First-principles data

When Co9FeO20 (P-1) is calculated with r2SCAN+U+rVV10, the elastic constant (C24) is 0.0 GPa, the elastic constant (C25) is 5.9 GPa, the elastic constant (C26) is 3.3 GPa, the elastic constant (C34) is 0.1 GPa, the elastic constant (C35) is 0.1 GPa and the elastic constant (C36) is -0.2 GPa.

We ran r2SCAN meta-GGA on Ba2GeSi3O10 (P21) and found that its static dielectric constant is 8.0.

As measured, HgSe (F-43m) at ambient pressure has a highest zone-centre phonon of 133 cm⁻¹ (90 K, Raman scattering). We ran rev-vdW-DF2 on cinnabar-type HgSe (P3<sub>2</sub>21) (at 2 gigapascals) (remark: without LO-TO splitting) and found that its highest zone-center phonon is 203 cm-1.

We ran r2SCAN meta-GGA on Ba<sub>2</sub>PdZn<sub>4</sub>Ge<sub>3</sub> (P-4m2) and found that its states at the Fermi level is 0.26 per eV per atom.

In the lab, RhPb (P6/mmm) shows a = 5.678, c = 4.428 Å (CoSn type, X-ray diffraction). When RhPb (P6/mmm) is calculated with HSE06 hybrid DFT, the lattice constant a is 5.679 Å and the lattice constant c is 4.440 Å.

We ran r2SCAN meta-GGA on a Ru-for-Ge substitution in post-perovskite MgGeO<sub>3</sub> (sublattice concentration 1/6) and found that its net spin moment of the cell is 2 μB.

We ran r2SCAN meta-GGA on La<sub>3</sub>Ir<sub>2</sub>Si<sub>4</sub> (C2/m) (remark: metallic, and in good metals electrons carry most of the heat) and found that its bulk over shear modulus is 2.34, its longitudinal sound speed is 4.58 km/s, its transverse sound speed is 2.39 km/s, its mean sound speed is 2.67 km/s, its Debye temperature is 284 K and its minimum lattice thermal conductivity is 0.66 W/(m K).

We ran r2SCAN meta-GGA on CsMoO<sub>2</sub>(PO<sub>4</sub>) (Fddd) and found that its electron density of states mass is 12 m_e, its effective density of conduction states at 300 K is 1e+21 per cm³, its distance to the next conduction band is 0.00 eV, its hole mass is 18 m_e, its hole density of states mass is 10 m_e and its effective density of valence states at 300 K is 8.5e+20 per cm³.

We ran MACE-MPA-0 (machine-learned potential) on ZrTiMn2Co2 (Pc) and found that its formation energy is -0.29 eV/atom.

When Nb<sub>4</sub>BSe<sub>5</sub> (C2/m) is calculated with r2SCAN meta-GGA, the plasma frequency is 2.17 eV, the rms Fermi velocity is 4.17 ×10⁵ m/s, the resistivity times mean free path is 46.3 ×10⁻¹⁶ Ω m², the lowest plasma frequency is 0.82 eV, the highest plasma frequency is 3.36 eV and the resistivity times mean free path along best axis is 21.7 ×10⁻¹⁶ Ω m².

We ran r2SCAN+rVV10 on GaGeSe (R-3m) (absolute temperature 600 K) and found that its lattice thermal conductivity within one 100 nm grain (a) is 6.0 W/(m K), its lattice thermal conductivity within one 100 nm grain (b) is 6.0 W/(m K) and its lattice thermal conductivity within one 100 nm grain (c) is 0.51 W/(m K).

We ran r2SCAN meta-GGA on La4Fe3Al16 (P4/mmm) and found that its mean Bader charge (La) is 1.03 e, its mean Bader charge (Fe) is -2.31 e and its mean Bader charge (Al) is 0.17 e.

When the (101) surface of LuMgAlO<sub>4</sub> (Pnma) (against: GaN) is calculated with HSE06, as a correction to r2SCAN, the surface ionisation energy by HSE06 is 7.39 eV and the surface electron affinity by HSE06 is 1.87 eV.

When Hg3UTe2Br6 (C2/m) is calculated with r2SCAN+U, the hole mass (at 30° from [101]) is 2.2 m_e, the hole mass (at 16° from [10−1]) is 3.9 m_e and the hole mass (along b) is 6.7 m_e.

When Ta5Si3 on Si(111), with segregated Se is calculated with r2SCAN meta-GGA, the interface energy is 1.28 J/m².

We ran r2SCAN meta-GGA on SrHfRh<sub>2</sub> (P4/mmm) and found that its states at Fermi level with spin-orbit coupling is 0.35 per eV per atom.

When SrRhNiSb<sub>2</sub> (P4/nmm) is calculated with HSE06 hybrid DFT, the calculated band gap is 0.00 eV.

We ran r2SCAN meta-GGA on inverse spinel MgIn<sub>2</sub>O<sub>4</sub> (P4<sub>1</sub>22) and found that its calculated band gap is 2.10 eV.

We ran r2SCAN meta-GGA on LaPt<sub>3</sub>Al<sub>2</sub> (Cmcm) and found that its resistivity times mean free path along worst axis is 23.7 ×10⁻¹⁶ Ω m².

Experimentally, unstrained MgTe (P63mc) has a volume of 33.00 Å³/atom (diffraction). We ran HSE06 hybrid DFT on wurtzite MgTe (-2% axial strain in the [11-20] direction) and found that its volume is 33.4 Å³/atom.

When NaTl2RhCl6 (Fm-3m) is calculated with r2SCAN+rVV10, the energy above hull is 27 meV/atom, the cohesive energy is 3.24 eV/atom, the density is 5.04 g/cm³ and the formation energy with spin-orbit coupling is -1.250 eV/atom.

We ran r2SCAN+rVV10 on La4Sb2PS (P2/m) and found that its colour CIELAB (L*) is 63, its colour CIELAB (a*) is -1, its colour CIELAB (b*) is -4 and its colour CIELAB (C*) is 4.

We ran r2SCAN+rVV10, against HSE06's band edges on an interstitial Ga atom in Ca<sub>2</sub>Bi<sub>10</sub>O<sub>17</sub> (P1) and found that its defect's deepest level, from the nearer band edge is 1.12 eV.

When Nb<sub>2</sub>V<sub>3</sub>Al (R-3m) is calculated with r2SCAN+SOC, the formation energy is -0.16 eV/atom.